We ran DD-r²SCANH with spin-orbit coupling on Rb4Ge(P2S6)2 (space group C2/c) (on the r2SCAN+rVV10 structure) and found that its calculated minimum direct band gap is 4.13 eV. When CuRhO2 (space group P63/mmc) is calculated with r²SCAN+U, the calculated minimum direct band gap is 1.46 eV and the calculated band gap with SOC is 1.14 eV. In experiments on CuRhO2 (R-3m), the optical gap is 1.9 eV (roughly, at an unstated temperature, by diffuse reflectance, on a powder). When C24H16Cl2CuN2O4 (space group P-1) is calculated with DFT-HSE06, the calculated minimum direct band gap is 3.25 eV. We ran r²SCAN+rVV10 on C12H36Br2P4Tc (space group I-42m) and found that its calculated minimum direct band gap is 0.76 eV.